r²SCAN+rVV10 predicts that orthorhombic La5As4Se (No. 71) has a formation energy from the elements of -2.0 eV atom⁻¹.
r²SCAN predicts that Ba2Sr5Ca (Pbam) has a closest Sr–Ca contact distance of 4.12 angstrom, a closest Ba–Ca contact distance of 4.13 angstrom and a closest Ba–Sr contact distance of 4.20 angstrom.
GGA-PBEsol gives a (101) film of TaAu (about 8 Å thick ({221} on the underlying cubic axes), with Pd for the outermost Au) a mean nearest-neighbor separation of 2.753 angstrom, an out-of-plane distance between the outermost atoms of 6.766 angstrom and a nearest-neighbour separation between a substitutional atom and the host film of 2.747 angstrom.
r²SCAN+rVV10 gives monoclinic Tl3CrSe3 (No. 11) an electron effective mass at 12° from the normal to the ab plane of 0.20 mₑ, an electron effective mass along b of 0.24 mₑ and an electron m* at 12° relative to the a axis of 0.48 mₑ.
GGA-PBEsol predicts that orthorhombic VW3CN3 (No. 25) has a lowest optical-branch frequency at the BZ center (negative for an imaginary mode) of 104.2 1/cm, an electron-phonon mass enhancement parameter λ of 0.462 and an electron mean free path at room temperature of 6.482 nm.
r²SCAN+rVV10 gives monoclinic RbTlHg2Cl6 (No. 15) a mean Bader basin volume V_Bader of Rb of 26.5 Å³, a mean Bader basin volume V_Bader of Tl of 29.2 Å³, a mean Bader basin volume V_Bader of Hg of 23.4 Å³ and a mean Bader basin volume V_Bader of Cl of 31.3 Å³.
r²SCAN predicts that tetragonal Ni2RhPt (No. 119) has a mean atomic volume of 13 Å3/atom.
r²SCAN gives orthorhombic MoAl3 (No. 71) a magnetic moment per atom of 0.0 μB per atom.
r²SCAN+DMFT at 600 K with a fixed double counting gives Co2Mo5N8 (P2/m) (double counting: fixed, bands: r2scan, kelvin: 600) a magnetic-ion PDOS normalized to the total DOS at the poorer DMFT gap edge (0 when the gap is absent or determined by a wide band) of 0.00 %.
AM05 gives monoclinic MnPt5 (No. 10) a magnetic moment per atom of 0.8 μB per atom.
r²SCAN predicts that ZrTi2Te (Cmcm) has a mean Bader charge on zirconium atoms of 1.08 e, a mean Bader charge on titanium atoms of 0.36 e and a mean Bader charge on tellurium atoms of -1.80 e.
r²SCAN+rVV10 gives C10H12S4 (P-1) a calculated minimum vertical gap between the valence and conduction bands of 1.72 eV.
HSE predicts that RbMgBi (P4/nmm) has a formation energy from the elements of -0.6 eV atom⁻¹.
r²SCAN+rVV10 predicts that monoclinic K2TiTe2S (No. 15) has a closest Ti–S contact distance of 2.19 angstrom, a closest Ti–Te contact distance of 2.70 angstrom and a closest K–S contact distance of 3.11 angstrom.
r²SCAN+U gives 1T-Li2NiO2 a mean atomic volume of 8 Å3/atom. In the lab, Li2NiO2 (Immm) shows a volume of 9.39 Å³/atom (diffraction).
r²SCAN predicts that a (100)-oriented surface of cubic Ca3Ni4Si4 (No. 217) (terminated by 2 Ni, with 2 Si beneath) has a WF of 4.9 eV.
r²SCAN+SOC predicts that electrons in the conduction band of rhombohedral ZnPtO3 (No. 148) has a (PF/τ)_max (300 K) of 23 ×10¹⁰ W/(m K² s), a (PF/τ)_max (600 K) of 43 ×10¹⁰ W/(m K² s) and a (PF/τ)_max (900 K) of 52 ×10¹⁰ W/(m K² s).
r²SCAN+rVV10 gives orthorhombic Sr2Pd2Bi (No. 71) a mean atomic volume of 26 Å3/atom.
r²SCAN predicts that tetragonal Y4ScIr5 (No. 123) has an yttrium 4d occupation number per atom of 2.1, an occupied Y 4d band center relative to the Fermi level of -2.85 eV, a scandium 3d occupation number per atom of 1.8, an occupied Sc 3d band center relative to the Fermi level of -2.79 eV, an iridium 5d occupation number per atom of 8.1 and an occupied Ir 5d band center relative to the Fermi level of -2.59 eV.
r²SCAN gives SrVAsO6 (P-31c) a linear pressure coefficient of E_g of 9.1 meV/GPa, a calculated band gap volume deformation potential of -0.98 eV, a calculated rate of change of the minimum vertical gap with the natural logarithm of volume of -1.04 eV and a modulus of hydrostatic compression of 107 GPa.
GGA-PBEsol predicts that BiAsS4 (I-4) (remark: doubtful) has a total (electronic + ionic) dielectric constant of 50.
r²SCAN+rVV10 gives monoclinic Li3VO4·8H2O (No. 7) a hole effective mass along b of 9.5 mₑ, a m_h* (12° from a) of 18 mₑ and a hole effective mass at 12° from the normal to the ab plane of 49 mₑ.
HSE gives a (100)-oriented surface of cubic Ba2ZnWO6 (No. 225) (ZnWO4-terminated, with O beneath, from the bulk band edges) an E_vac − E_VBM of 7.7 eV.
r²SCAN gives ScW2Tc3 (P4/mmm) an electronic density of states N(E_F) with SO coupling of 0.31 per eV per atom.
r²SCAN+rVV10 with HSE06 band edges predicts that Fm-3m NaH(100) on Pm-3m TlBr(110) has a valence band offset E_v(NaH) − E_v(TlBr) of 0.13 eV and a conduction band offset E_c(NaH) − E_c(TlBr) of 3.17 eV.
r²SCAN gives cubic NiCu7 (No. 225) a resistivity temperature coefficient α at room temperature of 0.37 % per K, a volume resistivity at 77 K of 0.37 micro-ohm cm, a lowest 8 nm nanowire resistivity among the three axes at room temperature of 15 micro-ohm cm, a current-weighted MFP at room temperature of 38 nm, a Drude relaxation time at room temperature of 45 fs and an electronic thermal conductivity LσT at room temperature (Wiedemann–Franz) of 260 W m⁻¹ K⁻¹.
DFT-LDA gives tetragonal SrAgSi3 (No. 107) a DOS within ~0.2 eV of E_F of 0.242 states/eV per atom.
r²SCAN gives tetragonal BaPdZnGa2 (No. 119) a width of the hyperbolic frequency range of 0.00 eV and a ⟨ε_2^inter⟩ (800–2500 nm) of 32.
HSE gives mullite-type Bi2Al4O9 a calculated minimum vertical gap between the valence and conduction bands of 4.07 eV and a calculated band gap in the presence of spin-orbit coupling of 3.90 eV.
r²SCAN gives rhombohedral Ba2BiIrO6 (No. 148) a largest site-resolved magnetic moment of 0.85 μB, a μ_0M of 0.00 T and a lowest energy among non-FM spin configurations, referenced to FM of -3 meV per magnetic atom.
r²SCAN predicts that Sc2Ir2Ga (Immm) has a σ_abs/V for a small spherical nanoparticle in water at λ = 400–700 nm of 13 μm²/μm³ and a σ_abs/V for a small spherical nanoparticle in water at λ = 700–1350 nm of 6.0 μm²/μm³.
r²SCAN gives tetragonal VMo2Ge (No. 131) a vanadium 3d occupation number per atom of 4.0, an occupied V 3d band center relative to the Fermi level of -1.83 eV, a molybdenum 4d occupation number per atom of 5.3, an occupied Mo 4d band center relative to the Fermi level of -2.91 eV, a germanium 4s occupation number per atom of 1.3 and an occupied Ge 4s band center relative to the Fermi level of -10.13 eV.